Formula, Symmetry, System, Method, Remark, Result, experiment
C2 In1 Se1 Zr4, No. 187, -, r2SCAN, -, interband ε_2 at 0.5 eV 39; interband ε_2 at 0.75 eV 34; interband ε_2 at 1 eV 36; interband ε_2 at 1.25 eV 25; interband ε_2 at 1.5 eV 17; interband ε_2 at 2 eV 17, -
Ni5 Si1 Zn2, No. 139, -, HSE06, -, calculated bandgap energy 0.00 eV, -
Ca3 Si2 Sr1, No. 26, hole-type charge carriers, r2SCAN+SOC, "The undoped crystal's own electrons and holes change the coefficient by 10 μV/K or more up to 10¹⁸ per cm³ at 600 K and up to 10¹⁹ at 900 K, and the second set's often at heavier doping and lower temperature too. Those values, of which some even have their sign reversed, hang on the gap, and on giving electrons and holes the same relaxation time. r2SCAN usually makes a gap too narrow. HSE06 gives these bands a gap of 0.81 eV", thermopower S with 1e+18 carriers/cm³ at 600 K 584 uV/K; thermopower S with 1e+19 carriers/cm³ at 600 K 432 uV/K; thermopower S with 1e+20 carriers/cm³ at 600 K 244 uV/K; thermopower S with 1e+21 carriers/cm³ at 600 K 95 uV/K, -
Lu1 O4 Ta1, No. 36, cell parameters taken from LaTaO4, r2SCAN, -, lowest zone-centre optic mode frequency (negative when imaginary) 23.82 1/cm; average electronic part of the relative permittivity 4.370; n_∞ (orientational average) 2.090, "unstrained Lu1 O4 Ta1 (M'-type fergusonite, P2/a, P2/c): electronic permittivity = 4.18 (ceramic, 300 K, infrared reflectivity fit)"
Eu2YTaO6, P21/c, -, r2SCAN, -, energy above the convex hull 0.0 meV per atom; cohesive energy (E_coh) 6.79 eV atom⁻¹; calculated density 8.00 g/cc; energy of formation including the spin-orbit interaction -3.441 eV atom⁻¹, -
P213 CoSi(110) on Fm-3m Cs2PbCl6(110), -, -, r2SCAN+rVV10 with HSE06 band edges, this method failed a lab check: a barrier's change between two metals on one substrate, electron injection barrier 0.13 eV; hole injection barrier 2.29 eV, -
sulvanite Cu3VS4, No. 215, -, r2SCAN, -, peak electromechanical coupling k² of the shear thickness mode 0.7 %; maximum effective transverse piezoelectric stress constant of a clamped thin film 0.13 C/m²; maximum piezoelectric energy-harvesting figure of merit (FOM) 0.3 GPa, -
Ca3 Mn2 O12 Si3, No. 88, for T = 300 K, r2SCAN+U, -, median mean free path of heat carriers 18 nm; median v_g (heat carriers) 4.0 km/s; median phonon scattering time for heat-carrying modes 4.2 ps, -
Lu1 P2 Ti2 Zr1, No. 107, -, HSE06, -, calculated bandgap energy 0.00 eV, -
Cl6 Cs1 In2 Y1, No. 146, "point defect Vac_In× (site 1 of 2), 30-atom simulation cell, with respect to the elemental phases", r2SCAN, -, defect formation energy 1.30 eV, -
N1 Ti3(11-22) surface, No. 182, -, r2SCAN, -, vacuum work function 3.27 eV, -
Hf3 O8 Zr1, No. 121, -, r2SCAN, -, largest phonon frequency in the Brillouin zone 730 1/cm; highest zone-centre LO frequency 730 1/cm; centroid of the phonon DOS 360 1/cm; Θ_D from the first moment of the phonon DOS 691 K; largest gap in the phonon spectrum 0 1/cm; zero-point vibrational energy 67.0 meV per atom, -
Cd2P2O7·2H2O, No. 2, -, r2SCAN, -, formation energy -1.75 eV atom⁻¹, -
Ta(110)–K2NiF4-structured Sr2TiO4(001) interface, -, -, r2SCAN+rVV10, this method failed a lab check: a work of adhesion's change between two substrates, "work of interfacial separation per unit area 1.55 J m⁻²; min(W_sep, 2γ_metal) 1.55 J m⁻²; Young–Dupré contact angle 117 °", -
Mg1 O3 Pd1(11-20) surface, No. 161, "O-terminated, with 2 O beneath, from the bulk band edges", r2SCAN, -, surface EA 6.24 eV, -
Fe1 Sn2, No. 140, -, r2SCAN+SOC, -, orbital moment of Fe for c-axis magnetisation 0.077 Bohr magnetons, -
Ca2Cr(PO4)2·2H2O, No. 2, -, r2SCAN+U, -, net magnetic moment μ 0.21 μB/atom, -
Cd1 Cs1 N3 O6, No. 146, hole-type charge carriers, HSE06+SOC, -, thermopower S with 1e+18 carriers/cm³ at 300 K 712 uV/K; thermopower S with 1e+19 carriers/cm³ at 300 K 514 uV/K; thermopower S with 1e+20 carriers/cm³ at 300 K 316 uV/K; thermopower S with 1e+21 carriers/cm³ at 300 K 119 uV/K, -
VCo3, Pm-3m, at 300 K, r2SCAN, -, third- to second-order force ratio F_3/F_2 in percent at classical thermal displacements 14; four-phonon share of heat-carrying phonon scattering in per cent 21; percentage contribution of tunneling to thermal conductivity 1, -
Pt6 Rh1 Ru2, No. 12, -, r2SCAN, -, real part of the dielectric function at 633 nm -29; imaginary dielectric function ε_2(633 nm) 26, -
Cu2 P1 Sn1, No. 59, -, r2SCAN, -, real part of the dielectric function at 633 nm -20; imaginary dielectric function ε_2(633 nm) 22, -
Pd4 Se1, No. 114, -, r2SCAN, -, elastic compliance sum S11 + S12 at 0 K 7.64 1/TPa; compliance coefficient S13 (0 K) -5.46 1/TPa; compliance coefficient S33 (0 K) 13.5 1/TPa, -
Bi1 Cl6 Hg1 Rb1, No. 149, -, PBEsol+D3(BJ), -, m_e* 1.07 m₀, -
Fe1 S4 Zr2, No. 8, for T = 600 K, r2SCAN, -, upper cut-off frequency enclosing 50% of the integrated spectral thermal conductivity κ(ω) for 100 nm grains 66 1/cm; upper cut-off frequency enclosing 90% of the integrated spectral thermal conductivity κ(ω) for 100 nm grains 114 1/cm, -